{"compound": "monoclinic AuPd2F8", "space_group": "C2/m, #12", "method": "r2SCAN", "maximum spin moment within an atomic sphere [μB]": 0.52}
{"compound": "orthorhombic MnZrMg14", "space_group": "Amm2, #38", "method": "r2SCAN", "maximum spin moment within an atomic sphere [μB]": 4.27}
{"compound": "FeP3O9", "space_group": "P-1", "method": "r²SCAN+U", "maximum spin moment within an atomic sphere [μB]": 4.01}
{"compound": "monoclinic rhodium tetrafluoride", "space_group": "P21/c, #14", "method": "r²SCAN+rVV10", "maximum spin moment within an atomic sphere [μB]": 0.48, "stabilization energy of the best altermagnetic state over the best competing magnetic state [meV per magnetic atom]": -4.2}
{"compound": "monoclinic NiS3O9", "space_group": "Cc, #9", "method": "r²SCAN+U", "maximum spin moment within an atomic sphere [μB]": 1.74, "average spin splitting within 1 eV below the valence band maximum [eV]": 0.023, "mean spin-splitting energy over the first 1 eV of the unoccupied bands [eV]": 0.031, "stabilization energy of the best altermagnetic state over the best competing magnetic state [meV per magnetic atom]": 0.0}
{"compound": "monoclinic CmB3O6", "space_group": "C2/c, #15", "method": "r2SCAN", "maximum spin moment within an atomic sphere [μB]": 6.46}
{"compound": "hexagonal Mn3Nb3Ge2Si", "space_group": "P-62m, #189", "method": "r2SCAN", "maximum spin moment within an atomic sphere [μB]": 3.18}
{"compound": "tetragonal SnZrSc6", "space_group": "P4/mmm, #123", "method": "r2SCAN", "maximum spin moment within an atomic sphere [μB]": 0.38}
{"compound": "monoclinic UPbRb2Se4", "space_group": "P2/m, #10", "method": "r²SCAN+rVV10", "maximum spin moment within an atomic sphere [μB]": 2.01}
{"compound": "monoclinic CoBaS2", "space_group": "P21/m, #11", "method": "r2SCAN", "maximum spin moment within an atomic sphere [μB]": 2.22, "expt.": "CoBaS2 (P4/nmm): ordered moment 3 μB (for Co, roughly, by neutron diffraction, on a powder)"}
{"compound": "CeOsSi", "space_group": "P4/nmm", "method": "r2SCAN", "maximum spin moment within an atomic sphere [μB]": 0.81}
{"compound": "monoclinic TcCuCl6", "space_group": "C2/m, #12", "method": "r²SCAN+U+rVV10", "maximum spin moment within an atomic sphere [μB]": 1.97}